Crystal; Space group; Case; measured; Method; Result
TiNb3H8; Pm-3m; -; -; GGA-PBEsol; "mean linear thermal expansion coefficient at 300 K 4.406 10⁻⁶/K; mean Grüneisen parameter at 300 K 1.145; heat capacity at constant pressure at 300 K 113.70 J/(mol K); entropy at 298.15 K 127.7 J/(mol K)"
zinc-blende GaAs; F-43m; at 4 GPa; "GaAs (F-43m) at ambient pressure: Grüneisen parameter = 0.75 (high-temperature value, thermal expansion); GaAs (cubic, F-43m) at ambient pressure: linear thermal expansion coefficient = 5.9 10⁻⁶/K; GaAs (zincblende, F-43m) at ambient pressure: heat capacity = 50.6 J/(mol K) (300 K), standard entropy = 64.2 J/(mol K) (298.15 K)"; PET-OMAD-S (machine-learned potential); "mean linear thermal expansion coefficient at 300 K 4.048 10⁻⁶/K; mean Grüneisen parameter at 300 K 0.566; heat capacity at constant pressure at 300 K 46.30 J/(mol K); entropy at 298.15 K 66.02 J/(mol K)"
CsCl-type AuMg; -; -; heat capacity = 49.8 J/(mol K) (290 to 373 K, mean over 17-100 C); PET-OMAD-S (machine-learned potential); "mean linear thermal expansion coefficient at 300 K 21.19 10⁻⁶/K; mean Grüneisen parameter at 300 K 2.392; heat capacity at constant pressure at 300 K 49.36 J/(mol K); entropy at 298.15 K 80.46 J/(mol K)"
otavite (CdCO3); -; -; linear thermal expansion coefficient = -2.13 10⁻⁶/K (along a), heat capacity = 82.39 J/(mol K) (G0_2 (calcite type), 298.15 K), standard entropy = 103.9 J/(mol K) (otavite, 298.15 K, low-temperature heat capacity); GGA-PBEsol; "mean linear thermal expansion coefficient at 300 K 8.313 10⁻⁶/K; mean Grüneisen parameter at 300 K 1.018; heat capacity at constant pressure at 300 K 81.80 J/(mol K); entropy at 298.15 K 98.80 J/(mol K)"
cubic AuAg3Mg4; Im-3m; -; -; PET-OMAD-S (machine-learned potential); "mean linear thermal expansion coefficient at 300 K 22.26 10⁻⁶/K; mean Grüneisen parameter at 300 K 2.139; heat capacity at constant pressure at 300 K 197.04 J/(mol K); entropy at 298.15 K 303.76 J/(mol K)"
CsCl-type LaTl; Pm-3m; -; -; GGA-PBEsol; "mean linear thermal expansion coefficient at 300 K 13.38 10⁻⁶/K; mean Grüneisen parameter at 300 K 1.569; heat capacity at constant pressure at 300 K 51.42 J/(mol K); entropy at 298.15 K 110.90 J/(mol K)"
cubic Si4GeC3; P-43m; -; -; PET-OMAD-S (machine-learned potential); "mean linear thermal expansion coefficient at 300 K 1.949 10⁻⁶/K; mean Grüneisen parameter at 300 K 0.418; heat capacity at constant pressure at 300 K 135.20 J/(mol K); entropy at 298.15 K 110.00 J/(mol K)"
face-centered cubic Li; -; -; "Li (Na type (bcc), Im-3m): standard entropy = 29.1 J/(mol K) (298 K); Li (bcc, Im-3m): linear thermal expansion coefficient = 46 10⁻⁶/K (300 K), heat capacity = 5.66 cal/(mol K) (293 K)"; GGA-PBE; "mean linear thermal expansion coefficient at 300 K 38.98 10⁻⁶/K; heat capacity at constant pressure at 300 K 23.59 J/(mol K); entropy at 298.15 K 26.51 J/(mol K)"
cubic CdMg3O4; Pm-3m; -; -; PET-OMAD-S (machine-learned potential); "mean linear thermal expansion coefficient at 300 K 13.54 10⁻⁶/K; mean Grüneisen parameter at 300 K 1.934; heat capacity at constant pressure at 300 K 168.00 J/(mol K); entropy at 298.15 K 158.32 J/(mol K)"
rock-salt YS; Fm-3m; pressurized to 1 GPa; -; PET-OMAD-S (machine-learned potential); "mean linear thermal expansion coefficient at 300 K 10.79 10⁻⁶/K; mean Grüneisen parameter at 300 K 1.746; heat capacity at constant pressure at 300 K 46.22 J/(mol K); entropy at 298.15 K 58.76 J/(mol K)"
body-centered cubic Mo; -; pressurized to 2.5 GPa; "Mo (Im-3m) at ambient pressure: linear thermal expansion coefficient = 5 10⁻⁶/K (polycrystal, 298 to 373 K, dilatometry), Grüneisen parameter = 1.63 (298 K, heat capacity taken from Debye model, expansion and bulk modulus), standard entropy = 6.83 cal/(mol K) (298 K, low-temperature calorimetry); Mo (bcc, Im-3m) at ambient pressure: heat capacity = 5.68 cal/(mol K)"; PET-OMAD-S (machine-learned potential); "mean linear thermal expansion coefficient at 300 K 5.304 10⁻⁶/K; mean Grüneisen parameter at 300 K 1.684; heat capacity at constant pressure at 300 K 23.38 J/(mol K); entropy at 298.15 K 28.62 J/(mol K)"
antifluorite Li2Se; Fm-3m; -; heat capacity = 71.47 J/(mol K) (298.15 K), standard entropy = 71.13 J/(mol K) (298.15 K); PET-OMAD-S (machine-learned potential); "mean linear thermal expansion coefficient at 300 K 25.52 10⁻⁶/K; mean Grüneisen parameter at 300 K 1.260; heat capacity at constant pressure at 300 K 67.38 J/(mol K); entropy at 298.15 K 76.83 J/(mol K)"
calcite-type ZnCO3; -; -; linear thermal expansion coefficient = 9.07 10⁻⁶/K (calcite type, in the basal plane, 298 K), heat capacity = 79.7 J/(mol K) (298.15 K, evaluated table of thermochemical data), standard entropy = 82.4 J/(mol K) (298.15 K); PET-OMAD-S (machine-learned potential); "mean linear thermal expansion coefficient at 300 K 9.637 10⁻⁶/K; mean Grüneisen parameter at 300 K 1.261; heat capacity at constant pressure at 300 K 79.95 J/(mol K); entropy at 298.15 K 81.55 J/(mol K)"
tetragonal In2SbP; P-4m2; -; -; GGA-PBEsol; "mean linear thermal expansion coefficient at 300 K 5.187 10⁻⁶/K; mean Grüneisen parameter at 300 K 0.622; heat capacity at constant pressure at 300 K 94.40 J/(mol K); entropy at 298.15 K 154.64 J/(mol K)"
rock-salt ZrN; Fm-3m; -; linear thermal expansion coefficient = 7.24 10⁻⁶/K (fcc), heat capacity = 40.44 J/(mol K) (298.15 K), standard entropy = 38.9 J/(mol K) (cubic, 298 K); GGA-PBEsol; "mean linear thermal expansion coefficient at 300 K 6.216 10⁻⁶/K; mean Grüneisen parameter at 300 K 1.803; heat capacity at constant pressure at 300 K 40.12 J/(mol K); entropy at 298.15 K 37.96 J/(mol K)"
Nb; Im-3m; -; linear thermal expansion coefficient = 7.1 10⁻⁶/K (bcc, 298 K), Grüneisen parameter = 1.6 (bcc, 293 K), heat capacity = 25.3 J/(mol K) (bcc, 298 K), standard entropy = 36.4 J/(mol K) (bcc, 298.15 K); GGA-PBEsol; "mean linear thermal expansion coefficient at 300 K 6.964 10⁻⁶/K; mean Grüneisen parameter at 300 K 1.638; heat capacity at constant pressure at 300 K 25.05 J/(mol K); entropy at 298.15 K 35.43 J/(mol K)"
cubic Mg2Si; -; -; linear thermal expansion coefficient = 11.5 10⁻⁶/K (300 K), Grüneisen parameter = 1.17 (polycrystal, 295 K, macroscopic value from thermal expansion and calorimetry), heat capacity = 67.9 J/(mol K) (298 K), standard entropy = 18 cal/(mol K) (298 K); DFT-LDA; "mean linear thermal expansion coefficient at 300 K 13.59 10⁻⁶/K; mean Grüneisen parameter at 300 K 1.341; heat capacity at constant pressure at 300 K 68.31 J/(mol K); entropy at 298.15 K 75.45 J/(mol K)"
tetragonal Co2ScSi2; I4/mmm; -; -; PET-OMAD-S (machine-learned potential); "mean linear thermal expansion coefficient at 300 K 8.090 10⁻⁶/K; mean Grüneisen parameter at 300 K 1.483; heat capacity at constant pressure at 300 K 106.85 J/(mol K); entropy at 298.15 K 107.40 J/(mol K)"
rock-salt RbBr; -; pressurized to 1.5 GPa; "RbBr (Fm-3m) at ambient pressure: heat capacity = 51.71 J/(mol K) (298 K), standard entropy = 108.3 J/(mol K) (298.2 K, heat capacity integration); RbBr (NaCl structure, Fm-3m) at ambient pressure: linear thermal expansion coefficient = 37.43 10⁻⁶/K (298 K, X-ray camera), Grüneisen parameter = 1.43 (298 K, thermodynamic)"; PET-OMAD-S (machine-learned potential); "mean linear thermal expansion coefficient at 300 K 27.19 10⁻⁶/K; mean Grüneisen parameter at 300 K 1.543; heat capacity at constant pressure at 300 K 51.08 J/(mol K); entropy at 298.15 K 102.18 J/(mol K)"
CsRbBr2; P4/mmm; -; -; GGA-PBE; "mean linear thermal expansion coefficient at 300 K 45.06 10⁻⁶/K; mean Grüneisen parameter at 300 K 1.714; heat capacity at constant pressure at 300 K 105.96 J/(mol K); entropy at 298.15 K 234.76 J/(mol K)"
rock-salt YN; -; -; heat capacity = 39.3 J/(mol K) (298 K), standard entropy = 37.7 J/(mol K) (298 K); PET-OMAD-S (machine-learned potential); "mean linear thermal expansion coefficient at 300 K 9.231 10⁻⁶/K; mean Grüneisen parameter at 300 K 1.831; heat capacity at constant pressure at 300 K 42.16 J/(mol K); entropy at 298.15 K 42.86 J/(mol K)"
cubic HgBa; Pm-3m; -; -; GGA-PBEsol; "mean linear thermal expansion coefficient at 300 K 21.90 10⁻⁶/K; mean Grüneisen parameter at 300 K 1.543; heat capacity at constant pressure at 300 K 52.08 J/(mol K); entropy at 298.15 K 119.20 J/(mol K)"
cubic V; Im-3m; pressurized to 6 GPa; "V (Im-3m) at ambient pressure: Grüneisen parameter = 1.36 (298 K, heat capacity taken from Debye model, expansion and bulk modulus); V (bcc, Im-3m) at ambient pressure: linear thermal expansion coefficient = 8.4 10⁻⁶/K, heat capacity = 25 J/(mol K), standard entropy = 28.9 J/(mol K) (298 K)"; GGA-PBEsol; "mean linear thermal expansion coefficient at 300 K 7.028 10⁻⁶/K; mean Grüneisen parameter at 300 K 1.460; heat capacity at constant pressure at 300 K 24.33 J/(mol K); entropy at 298.15 K 28.92 J/(mol K)"
tetragonal W2PbSrO8; I-4; -; -; PET-OMAD-S (machine-learned potential); "mean linear thermal expansion coefficient at 300 K 12.89 10⁻⁶/K; mean Grüneisen parameter at 300 K 1.210; heat capacity at constant pressure at 300 K 237.8 J/(mol K); entropy at 298.15 K 312.6 J/(mol K)"
B1 LaAs; -; -; -; PET-OMAD-S (machine-learned potential); "mean linear thermal expansion coefficient at 300 K 12.49 10⁻⁶/K; mean Grüneisen parameter at 300 K 2.008; heat capacity at constant pressure at 300 K 49.94 J/(mol K); entropy at 298.15 K 90.06 J/(mol K)"
cubic Al4Sb3As; P-43m; -; -; PET-OMAD-S (machine-learned potential); "mean linear thermal expansion coefficient at 300 K 4.106 10⁻⁶/K; mean Grüneisen parameter at 300 K 0.491; heat capacity at constant pressure at 300 K 181.44 J/(mol K); entropy at 298.15 K 254.56 J/(mol K)"
NaCl-type AgCl; -; pressurized to 4 GPa; "AgCl (Fm-3m) at ambient pressure: Grüneisen parameter = 2.12 (derived from expansion, compressibility and heat capacity); AgCl (chlorargyrite, Fm-3m) at ambient pressure: standard entropy = 96.23 J/(mol K) (298.15 K); AgCl (cubic, Fm-3m) at ambient pressure: linear thermal expansion coefficient = 30 10⁻⁶/K; AgCl (face centered cubic, Fm-3m) at ambient pressure: heat capacity = 50.8 J/(mol K)"; GGA-PBEsol; "mean linear thermal expansion coefficient at 300 K 16.65 10⁻⁶/K; mean Grüneisen parameter at 300 K 1.835; heat capacity at constant pressure at 300 K 49.62 J/(mol K); entropy at 298.15 K 89.18 J/(mol K)"
B2 AgLi; -; -; -; GGA-PBEsol; "mean linear thermal expansion coefficient at 300 K 31.98 10⁻⁶/K; mean Grüneisen parameter at 300 K 1.940; heat capacity at constant pressure at 300 K 47.40 J/(mol K); entropy at 298.15 K 67.46 J/(mol K)"
fergusonite YNbO4; C2/c; -; -; PET-OMAD-S (machine-learned potential); "mean linear thermal expansion coefficient at 300 K 8.940 10⁻⁶/K; mean Grüneisen parameter at 300 K 1.508; heat capacity at constant pressure at 300 K 116.40 J/(mol K); entropy at 298.15 K 113.88 J/(mol K)"
monoclinic Cd2SrP2; C2/m; -; -; GGA-PBEsol; "mean linear thermal expansion coefficient at 300 K 13.37 10⁻⁶/K; mean Grüneisen parameter at 300 K 1.437; heat capacity at constant pressure at 300 K 119.60 J/(mol K); entropy at 298.15 K 181.35 J/(mol K)"
NaI; Fm-3m; -; linear thermal expansion coefficient = 45 10⁻⁶/K (295 K, compiled room-temperature measurements), Grüneisen parameter = 1.66 (NaCl structure, 298 K, thermodynamic), heat capacity = 12.4 cal/(mol K) (298 K), standard entropy = 98.5 J/(mol K) (298 K); GGA-PBE; "mean linear thermal expansion coefficient at 300 K 45.93 10⁻⁶/K; mean Grüneisen parameter at 300 K 1.788; heat capacity at constant pressure at 300 K 52.74 J/(mol K); entropy at 298.15 K 101.12 J/(mol K)"
rock-salt ScSe; -; -; -; PET-OMAD-S (machine-learned potential); "mean linear thermal expansion coefficient at 300 K 10.31 10⁻⁶/K; mean Grüneisen parameter at 300 K 1.491; heat capacity at constant pressure at 300 K 47.56 J/(mol K); entropy at 298.15 K 64.04 J/(mol K)"